Calculated properties

PBE0-1/3 run on hexagonal ordered ZrBr1.5Cl1.5 in P-62m, F replacing Cl (F_Cl), 1 in every 9 substituted (remark: doubtful) finished: calculated widest gap near the Fermi level = 2.387 eV
GGA-PBEsol run on monoclinic Na2LaBiTe4 in P2/m finished: calculated widest gap near the Fermi level = 1.281 eV, calculated gap between filled and empty levels = 1.281 eV
TPSS run on orthorhombic ZnV2O6 in Amm2, neutral interstitial He (He_i), supercell of 36 atoms finished: calculated widest gap near the Fermi level = 1.686 eV, calculated gap between filled and empty levels = 1.686 eV [observed: undoped ZnV2O6 (C2/m): band gap 2.09 eV (powder, diffuse reflectance)]
r²SCANh run on YAlO3 in Pnma, Se substituting for Al, 1 in 8 finished: calculated widest gap near the Fermi level = 1.980 eV, calculated gap between filled and empty levels = 1.980 eV, net spin moment of the cell = 1 μB, largest spin moment on one atom = 0.345 μB
r2SCAN meta-GGA run on trigonal Sc2GaAl3N6 in P3m1, As replacing N (As_N) (site 5 of 6), 1 in every 24 substituted finished: calculated widest gap near the Fermi level = 0.601 eV, calculated gap between filled and empty levels = 0.601 eV
DD-PBE0 run on monoclinic KAlS2 in C2/c finished: calculated widest gap near the Fermi level = 5.475 eV, calculated gap between filled and empty levels = 5.475 eV
HSE06 hybrid DFT run on UH2O4 in Cmce, Pu substituting for U, 1 in 8 (remark: doubtful) finished: calculated widest gap near the Fermi level = 2.853 eV
r2SCAN meta-GGA run on hexagonal Na3Ca3AlP4 in P6_3mc, neutral P antisite on the Al site (P_Al), supercell of 44 atoms finished: calculated widest gap near the Fermi level = 0.537 eV, calculated gap between filled and empty levels = 0.215 eV
GGA-PBEsol run on tetragonal ordered Mg0.5Zn0.5S in P-4m2 finished: calculated widest gap near the Fermi level = 2.545 eV, calculated gap between filled and empty levels = 2.545 eV
DD-r²SCANH run on monoclinic MgCdSSe in Cm, Be replacing Mg (Be_Mg) (next to 1 S and 3 Se), 1 in every 8 substituted finished: calculated widest gap near the Fermi level = 3.360 eV, calculated gap between filled and empty levels = 3.360 eV
GAM run on trigonal GaB2P2Sb in P3m1, As replacing P (As_P) (next to 3 B and 1 Ga), 1 in every 8 substituted finished: calculated widest gap near the Fermi level = 0.375 eV, calculated gap between filled and empty levels = 0.375 eV
PBE0 run on orthorhombic K2HgTe2 in Ibam, Bi replacing Te (Bi_Te), 1 in every 12 substituted finished: calculated widest gap near the Fermi level = 1.612 eV, calculated gap between filled and empty levels = 1.612 eV, net spin moment of the cell = 1 μB, largest spin moment on one atom = 0.397 μB
HSEsol run on tetragonal LiMgBN2 in I-4m2, neutral Mg self-interstitial (Mg_i), supercell of 45 atoms finished: calculated widest gap near the Fermi level = 2.532 eV, calculated gap between filled and empty levels = 1.113 eV